We ran HSE06 on Ag2ZnSnSe3S [Cm] and found that its volume is 25.7 Å³ per atom.
When NbAs [I41md] is calculated with r2SCAN, the volume is 17.6 Å³ per atom. In the lab, it shows a volume of 17.39 Å³/atom (diffraction).
When monoclinic C$_{16}$H$_{14}$CaN$_2$O$_4$ [C2/c, no. 15] is calculated with r2SCAN+rVV10, the volume is 9.5 Å³ per atom.
When cubic strontium bismuth oxide Sr$_4$Bi$_6$O$_{19}$ [I23, no. 197] is calculated with r2SCAN+rVV10, the volume is 15.4 Å³ per atom.